Simulation summary

crystal	space group	system	functional	result	measured
MnNi₃O₄	R-3m, #166	-	harmonic phonons (r2SCAN+U, with PBEsol+U's Born charges)	average phonon frequency (r2SCAN+U) 311 cm^-1; upper limit of the r²SCAN+U phonon spectrum 559 cm^-1; phonon zero-point energy E_ZP from r2SCAN with a Hubbard U correction 57.8 meV atom⁻¹; C_V at 298 K (harmonic, r²SCAN+U) 163.2 J/(mol K)	-
Cd₂BaP₂	P-3m1, #164	-	GGA-PBEsol	min. optical phonon freq. at Γ (imag. as negative) 68.26 cm^-1; orientation-averaged linear thermal expansion coefficient α_L(300 K) 13.18 ×10⁻⁶ K⁻¹; α_⊥c(300 K) 11.19 ×10⁻⁶ K⁻¹; linear thermal expansivity along c at 300 K 17.16 ×10⁻⁶ K⁻¹; heat-capacity-weighted average of the mode Grüneisen parameters at 300 K 1.449; C_p at 300 K 120.10 J/(mol K)	-
KZnAs	P63/mmc	-	GGA-PBEsol	third-law entropy at 298.15 K 118.53 J/(mol K)	-
ZrTiN2	R-3m	-	PBEsol, quasi-harmonic to first order, at constant pressure	constant-pressure heat capacity at 300 K calculated with PBEsol 78.8 J/(mol K)	-
BaHfB2O6	R-3	-	PET-MAD, quasi-harmonic to first order, at constant pressure, on a structure that the potential relaxed and DFT didn't	MLIP-predicted specific heat at constant pressure at 300 K 168 J/(mol K)	-
ruthenium (Ru)	-	pressurized to 9 GPa	PET-OMAD-S (machine-learned potential)	min. optical phonon freq. at Γ (imag. as negative) 215.5 cm^-1; orientation-averaged linear thermal expansion coefficient α_L(300 K) 5.227 ×10⁻⁶ K⁻¹; α_⊥c(300 K) 3.947 ×10⁻⁶ K⁻¹; linear thermal expansivity along c at 300 K 7.786 ×10⁻⁶ K⁻¹; heat-capacity-weighted average of the mode Grüneisen parameters at 300 K 1.948; C_p at 300 K 22.95 J/(mol K)	Ru (P63/mmc) at ambient pressure: linear thermal expansion coefficient 6.4 10⁻⁶/K (polycrystal, 298 K, CRC Handbook value); Ru (cph, P63/mmc) at ambient pressure: heat capacity 23.3 J/(mol K) (273 K); Ru (hcp, P63/mmc) at ambient pressure: linear thermal expansion coefficient 6.7 10⁻⁶/K (in the basal plane, 300 K); Ru (hexagonal, P63/mmc) at ambient pressure: linear thermal expansion coefficient 8.8 10⁻⁶/K (along c, 323 K)
ScLiCs₂Cl₆	Fm-3m, #225	-	PBEsol, harmonic	top-to-bottom frequency ratio of the lowest-lying gap in the PBEsol phonon spectrum (1 when there is no gap) 1.17; harmonic ZPVE at the GGA-PBEsol level 25.6 meV atom⁻¹; phonon entropy at 298 K calculated with the PBEsol functional 401 J/(mol K); constant-volume heat capacity at 298 K (PBEsol, harmonic approximation) 238 J/(mol K); PBEsol frequency of the octahedral tilting mode (imaginary modes shown as negative) 61 cm^-1	-
Hf₂CN	P4/mmm, #123	-	GGA-PBEsol	orientation-averaged linear thermal expansion coefficient α_L(300 K) 5.634 ×10⁻⁶ K⁻¹; heat-capacity-weighted average of the mode Grüneisen parameters at 300 K 1.715; C_p at 300 K 77.48 J/(mol K); third-law entropy at 298.15 K 81.20 J/(mol K)	-